Computed values

formula, symmetry, system, experiment, method, remark, result
S₂Se₂SnTl₄, Cc, -, -, r²SCAN+rVV10, -, density 7.22 g/cm³; energy above competing phases 15 meV/atom; cohesive energy 3.19 eV/atom
Au₂Si₂Th, I4/mmm, -, -, DFT-PBE, -, net magnetic moment 0.00 μB per atom
Ge₄N₈SiSn, Pm, uniaxially strained by -1.6% along [100], -, DFT-PBEsol, doubtful, hole mass (harmonic mean over directions) 8.151 m_e
H₂O₃Si₂, I2₁3, -, H2O3Si2 (R-3): volume 13.20 Å³/atom (diffraction), DFT-PBE, -, volume 22.9 Å³ per atom
AsLi₇Na₁₃, P4/mmm, -, -, DFT-r2SCAN, -, formation energy -0.10 eV per atom
BrIZr, P2₁/m, -, -, r²SCAN+rVV10, -, calculated band gap 0.28 eV
Ge₂HNaO, P3̄m1, -, -, DFT-HSE06, -, calculated band gap 1.22 eV
Pd₃Rb₂S₄, Fddd, -, -, derived from HSE06 and from r²SCAN's bands fitted to HSE06's (with spin-orbit coupling), -, calculated band gap with spin-orbit coupling 2.33 eV
K3La3Sb4, I-43d, -, -, DFT-HSE06, -, calculated least direct gap 1.27 eV
HfTaTe₄, P2/m, "atomically thin sheet, 2 ML", -, r²SCAN+D3(BJ), -, cleavage energy 0.42 J/m²
FeLa₅Pb₃, P6₃/mcm, -, -, DFT-r2SCAN, -, net magnetic moment 0.12 μB per atom
CsO₃P, Pnma, -, -, DFT-PBE, -, volume 20.9 Å³ per atom
Ca₂S₄SnSr, Pmn2₁, start: r²SCAN, -, G₀W₀@r²SCAN, -, least direct gap by G0W0 from r2SCAN 1.39 eV; excess of the least direct gap over the band gap by G0W0 from r2SCAN 0.00 eV
rhombohedral NiSe, -, -, -, DFT-r2SCAN, -, net magnetic moment 0.00 μB per atom
rock-salt CaO, -, uniaxially strained by -0.8% along [111], -, rigid-ion Morse (force field), -, "energy relative to the unstrained cell 0.327 meV/atom; uniaxial stress, positive in tension -0.953 GPa"
GeIr₂Li, Fm3̄m, -, -, "phonons alone in r²SCAN, at 300 K", -, mean free path of electrons at 300 K in r2SCAN 36.2 nm
As₅ITe₇, Cm, -, -, r²SCAN+D4, -, mean electron effective mass 0.23 electron masses
BiHSrZn, P6₃mc, -, -, DFT-r2SCAN, -, volume 22.9 Å³ per atom
IrOsO4, Pmmm, -, -, DFT-r2SCAN, -, largest atomic moment 0.38 μB; magnetisation 0.00 T; size of the spin polarisation at Fermi level 0.0 %; lead of parallel spins over the best other order -10 meV per magnetic atom
CsLuO₈S₂, P3̄m1, -, -, DFT-r2SCAN, -, density 3.82 g/cm³; cohesive energy 5.01 eV/atom
CsI2Br, Pnma, temperature: 300, -, r²SCAN+rVV10, -, "lattice thermal conductivity in its best direction at 300 K by the Boltzmann equation in r2SCAN 0.35 W/(m K); lattice thermal conductivity in its worst direction at 300 K by the Boltzmann equation in r2SCAN 0.32 W/(m K); ratio of the best direction's lattice thermal conductivity to the worst's at 300 K by the Boltzmann equation in r2SCAN 1.10; mean lattice thermal conductivity with one isotope of each element at 300 K by the Boltzmann equation in r2SCAN 0.33 W/(m K); mean width of the phonons, as a share of their frequency, in r2SCAN with dispersion forces at 300 K 6.0 %; share of the lattice thermal conductivity that is tunnelling between modes in r2SCAN with dispersion forces at 300 K 27 %"
NbMoN2, P63/mmc, -, -, DFT-r2SCAN, -, density 8.640 g/cm³; mean distance to the nearest neighbour 2.200 Å; lattice constant a 2.901 Å; lattice constant c 11.44 Å; mean distance from the Nb site to its 6 nearest neighbours 2.197 Å
F₅I, I4, -, -, r²SCAN+rVV10, -, net magnetic moment 0.00 μB per atom
CaSTe₄, Cmcm, -, -, DFT-PBEsol, -, volume 34.0 Å³ per atom
B₂Mn, Pbam, -, "B2Mn (AlB2 type, P6/mmm): saturation moment per atom 0.0833 μB (bulk magnetic measurements); B2Mn (P6/mmm): ordered moment 2.6 μB (powder, for Mn, neutron diffraction)", DFT-r2SCAN, -, largest atomic moment 3.85 μB; magnetisation 0.00 T; size of the spin polarisation at Fermi level 0.0 %; lead of parallel spins over the best other order -17.6 meV per magnetic atom
Al₃Pt₂, P3̄m1, "+3% (0001) biaxial strain, out-of-plane dimension fixed", -, MACE-MPA-0 (machine-learned potential), -, "energy relative to the unstrained cell 28.66 meV/atom; mean in-plane stress, positive in tension 8.726 GPa"
ScNi4B2, P42/mnm, -, -, DFT-r2SCAN, -, density 7.00 g/cm³; energy above competing phases 30 meV/atom; cohesive energy 5.48 eV/atom; states at Fermi level 0.45 per eV per atom
BF₄Li, P3₁21, -, -, DFT-PBE, -, shear modulus 6.7 GPa; Young's modulus 16 GPa
Na₄O₃, P2/m, -, -, r²SCAN+rVV10, -, volume 14.4 Å³ per atom
F₁₂Sb₂Zn, R3̄, -, -, DFT-HSE06, -, calculated least direct gap 6.59 eV; calculated band gap with spin-orbit coupling 6.56 eV
AlB2-type B₂Sc, -, -, "a = 3.148, c = 3.515 Å (295 K, quoted from earlier work), density 3.67 g/cm³ (hexagonal)", DFT-PBEsol, -, lattice constant a 3.129 Å; lattice constant c 3.487 Å; density 3.739 g/cm³; mean distance to the nearest neighbour 2.041 Å; mean distance from Sc to its 12 nearest neighbours 2.511 Å
As₂BGa, P4̄m2, (001) plane strained biaxially by -1%, -, PBEsol0, -, calculated smallest direct gap 1.935 eV